r2SCAN+rVV10 predicts that Mo2Se3S (space group P3m1) has a thermal expansion at 300 K (a) of 6.8 ppm/K, a thermal expansion at 300 K (b) of 6.8 ppm/K and a thermal expansion at 300 K (c) of 10.0 ppm/K.
r²SCAN gives SrY2O4 (space group Pnma) a thermal expansion at 300 K (a) of 14.9 ppm/K, a thermal expansion at 300 K (b) of 8.3 ppm/K and a thermal expansion at 300 K (c) of 7.7 ppm/K. Measurements on it find a linear thermal expansion coefficient of 10.7 10⁻⁶/K (polycrystal, 99% dense, 300 to 1773 K, dilatometry) and a linear thermal expansion coefficient of 10.8 10⁻⁶/K (298 to 1273 K).